{"formula": "LiAgPb2I6", "sg": "R3", "xc": "r²SCAN+SOC", "calculated minimum vertical band gap [eV]": 1.815}
{"formula": "Sn2SSe3", "sg": "Cm", "xc": "QSGW", "calculated minimum vertical band gap [eV]": 3.328}
{"formula": "rubidium iodate (RbIO3)", "sg": "Pmn21", "case": "fixed CsIO3 cell", "observed": "unstrained RbIO3 (R3m): optical gap = 4.0 eV (at an unstated temperature)", "xc": "HSE", "calculated minimum vertical band gap [eV]": 3.887, "median optical excitation energy [eV]": 8.395}
{"formula": "hafnium zirconate (HfZrO4)", "sg": "Pc", "case": "+1% (001) biaxial strain", "xc": "optB88-vdW", "calculated minimum vertical band gap [eV]": 4.149}
{"formula": "TeS2", "sg": "P-3m1", "case": "-1.5% biaxial strain in the (0001) plane", "xc": "TPSSh", "calculated minimum vertical band gap [eV]": 0.912}
{"formula": "Mg2Ti2Ir2InAl", "sg": "P-4m2", "xc": "HSEsol", "calculated minimum vertical band gap [eV]": 1.529, "median optical excitation energy [eV]": 3.220}
{"formula": "Sn3SeS5", "sg": "P3m1", "xc": "GW (G0W0 from HSE06)", "calculated minimum vertical band gap [eV]": 2.453}
{"formula": "Sn2SSe", "sg": "Pmc21", "case": "atomically thin sheet, N = 4 layers", "xc": "LDA", "calculated minimum vertical band gap [eV]": 1.018}
{"formula": "Pb3SnTe4", "sg": "C2/m", "case": "-1% biaxial strain in the (001) plane", "xc": "GGA-PBEsol", "calculated minimum vertical band gap [eV]": 0.371}
{"formula": "Ag5FBr4", "sg": "I4/mmm", "xc": "WC", "remark": "doubtful: the gap is so narrow that the bands may be crossed or inverted", "calculated minimum vertical band gap [eV]": 0.941}
{"formula": "Ba3Sb2O8", "sg": "R-3m", "case": "-2.4% (0001) biaxial strain", "xc": "DSH", "calculated minimum vertical band gap [eV]": 6.504}
{"formula": "boron nitride (BN)", "sg": "Fmm2", "case": "at 1 GPa", "observed": "BN (hexagonal (layered), P63/mmc): smallest direct gap = 6.42 eV (film, 300 K, photocurrent excitation spectroscopy)", "xc": "GLLB-SC", "calculated minimum vertical band gap [eV]": 7.199}
{"formula": "cadmium(II) sulfide (CdS)", "sg": "R3m", "case": "at 6 GPa", "observed": "CdS (P63mc) at ambient pressure: band gap = 2.45 eV (298 K)", "xc": "mTASK", "calculated minimum vertical band gap [eV]": 3.157}
{"formula": "Rb2HfCl4Br2", "sg": "I4/m", "xc": "HSE", "calculated minimum vertical band gap [eV]": 4.972}
{"formula": "Ga5NPAs3", "sg": "Imm2", "xc": "r²SCAN", "calculated minimum vertical band gap [eV]": 0.496}
{"formula": "GaAl5SbAs5", "sg": "P3m1", "xc": "r²SCAN", "calculated minimum vertical band gap [eV]": 0.584}
{"formula": "CsLiZrF6", "sg": "P312", "case": "+1.5% (0001) biaxial strain", "xc": "HSE", "calculated minimum vertical band gap [eV]": 9.161, "harmonic mean of the directional hole effective masses [m0]": 2.379, "E(ε) − E(0) [meV atom⁻¹]": 0.816, "average in-plane stress (tensile positive) [GPa]": 0.689}
{"formula": "W4Te7Se", "sg": "Cm", "xc": "HSE06@PBE", "calculated minimum vertical band gap [eV]": 1.289}
{"formula": "Tl2ZnF4 (100)", "sg": "I4/mmm", "case": "6.2 Å thin film", "xc": "HSE", "calculated minimum vertical band gap [eV]": 3.983}
{"formula": "KLiHgSe2", "sg": "I-4m2", "xc": "GW (G0W0 from r²SCAN)", "calculated minimum vertical band gap [eV]": 1.648}
{"formula": "MgHg2Zn3Te6", "sg": "P3m1", "xc": "BLYP+U", "remark": "doubtful: the gap is so narrow that the bands may be crossed or inverted", "calculated minimum vertical band gap [eV]": 0.030}
{"formula": "bismuth trisulfide (Bi2S3)", "sg": "C2/m", "observed": "Bi2S3 (Pnma): smallest direct gap = 1.7 eV (electrodeposited film)", "xc": "TM", "calculated minimum vertical band gap [eV]": 0.823}
{"formula": "TiAs2O6F2", "sg": "P-3", "case": "on the lattice of TiP2O6F2", "xc": "HISS", "calculated minimum vertical band gap [eV]": 6.122}
{"formula": "CsLi2F3", "sg": "I4/mmm", "xc": "HSE", "calculated minimum vertical band gap [eV]": 9.629}
{"formula": "Y2Sc5N7 (001)", "sg": "C2/m", "case": "14.3 Å thin film", "xc": "HSE", "calculated minimum vertical band gap [eV]": 1.451}
{"formula": "C4H6I2N2Zn", "sg": "Cmcm", "xc": "sX-LDA", "calculated minimum vertical band gap [eV]": 4.656}
{"formula": "BaB2GeO6", "sg": "R-3", "xc": "HSE", "calculated minimum vertical band gap [eV]": 6.383}
{"formula": "Sr3CoC3N3 (0001)", "sg": "P63/m", "case": "5.3 Å thin film", "xc": "N12-SX", "calculated minimum vertical band gap [eV]": 1.081}
{"formula": "BaBeGeO4", "sg": "Cm", "case": "fixed BaBeSiO4 cell", "xc": "HSE", "calculated minimum vertical band gap [eV]": 6.018}
{"formula": "IrN2", "sg": "P21/c", "case": "-0.75% uniaxial strain along [100]", "xc": "GGA-PBEsol", "calculated minimum vertical band gap [eV]": 1.010}
{"formula": "Au3AlGa2O6", "sg": "C2/m", "xc": "HSE", "calculated minimum vertical band gap [eV]": 1.703}
{"formula": "magnesium aluminum oxide (MgAl2O4)", "sg": "Cmcm", "case": "-0.5% [001] uniaxial strain", "xc": "r²SCAN", "calculated minimum vertical band gap [eV]": 6.209}